{"formula": "Ca3Al2Ge4O14", "sg": "P321", "xc": "DFT (r2SCAN)", "volume per atom [Å^3/atom]": 12}
{"formula": "wurtzite AlN", "sg": "P63mc", "case": "+1% biaxial strain in the (0001) plane", "experimental value": "unstrained AlN (P63mc): volume 10.43 Å³/atom (diffraction)", "xc": "PET-OMAD-S (machine-learned potential)", "volume per atom [Å^3/atom]": 11}
{"formula": "iron diarsenide", "sg": "Pnnm", "experimental value": "volume 15.23 Å³/atom (diffraction)", "xc": "DFT (r2SCAN)", "volume per atom [Å^3/atom]": 15}
{"formula": "cubic ruthenium diselenide", "experimental value": "volume 17.41 Å³/atom (diffraction)", "xc": "PET-OMAD-S (machine-learned potential)", "volume per atom [Å^3/atom]": 17}
{"formula": "BaAu2O4", "sg": "I41/a", "experimental value": "volume 15.14 Å³/atom (diffraction)", "xc": "DFT (r2SCAN)", "volume per atom [Å^3/atom]": 15}
{"formula": "Ga2HgO4", "sg": "Fd-3m", "xc": "hybrid DFT (HSE06)", "volume per atom [Å^3/atom]": 12}
{"formula": "Al2CuPd", "sg": "Fm-3m", "xc": "r2SCANh", "volume per atom [Å^3/atom]": 14}
{"formula": "WVSe2Cl2", "sg": "P3m1", "xc": "r2SCAN+rVV10", "volume per atom [Å^3/atom]": 21}
{"formula": "Cr", "sg": "Im-3m", "experimental value": "volume 11.99 Å³/atom (diffraction)", "xc": "DFT-PBE", "volume per atom [Å^3/atom]": 12}
{"formula": "zinc-blende gallium arsenide", "case": "uniaxial strain ∥ [110]: -2.4%", "experimental value": "unstrained GaAs (F-43m): volume 22.59 Å³/atom (diffraction)", "xc": "DFT-PBEsol", "volume per atom [Å^3/atom]": 22}
{"formula": "CdMgSe2", "sg": "P-4m2", "xc": "LAK", "volume per atom [Å^3/atom]": 28}
{"formula": "ZnBeSe2", "sg": "R3m", "case": "under biaxial strain of +1.5% in the (0001) plane", "xc": "DFT-PBEsol", "volume per atom [Å^3/atom]": 20}
{"formula": "LiGaO2", "sg": "P63/mmc", "experimental value": "LiGaO2 (Pna21): volume 10.75 Å³/atom (diffraction)", "xc": "vdW-DF-cx", "volume per atom [Å^3/atom]": 11}
{"formula": "VWN", "sg": "R3m", "xc": "DFT (LDA)", "volume per atom [Å^3/atom]": 11}
{"formula": "FeOCl-type zirconium nitride iodide", "xc": "rev-vdW-DF2", "volume per atom [Å^3/atom]": 24}
{"formula": "ScTaSbP", "sg": "P-6m2", "case": "P-6m2 order with 30% unlike pairs", "xc": "MACE-MPA-0 (machine-learned potential)", "volume per atom [Å^3/atom]": 20}
{"formula": "cubic rhenium trioxide", "case": "uniaxial strain ∥ [110]: -1.5%", "experimental value": "unstrained ReO3 (Pm-3m): volume 13.02 Å³/atom (diffraction)", "xc": "DFT-PBEsol", "volume per atom [Å^3/atom]": 13}
{"formula": "BiPbAu", "sg": "I4mm", "xc": "DFT (r2SCAN)", "volume per atom [Å^3/atom]": 27}
{"formula": "AuKCl3", "sg": "I4/m", "xc": "r2SCAN+rVV10", "volume per atom [Å^3/atom]": 27}
{"formula": "NbMoCN", "sg": "P3m1", "xc": "DFT (r2SCAN)", "volume per atom [Å^3/atom]": 11}
{"formula": "silver bismuth selenide", "sg": "P3m1", "experimental value": "AgBiSe2 (R-3m): volume 24.77 Å³/atom (diffraction)", "xc": "r2SCAN+rVV10", "volume per atom [Å^3/atom]": 27}
{"formula": "delafossite AgInO2", "sg": "R-3m", "experimental value": "volume 14.63 Å³/atom (diffraction)", "xc": "DFT-PBEsol", "volume per atom [Å^3/atom]": 15}
{"formula": "SnKSb", "sg": "P6_3mc", "experimental value": "volume 35.89 Å³/atom (diffraction)", "xc": "r2SCAN+rVV10", "volume per atom [Å^3/atom]": 36}
{"formula": "cubic potassium bismuthide", "case": "at 0.5 GPa", "experimental value": "K3Bi (P63/mmc) at ambient pressure: volume 45.17 Å³/atom (diffraction)", "xc": "MACE-MPA-0 (machine-learned potential)", "volume per atom [Å^3/atom]": 39}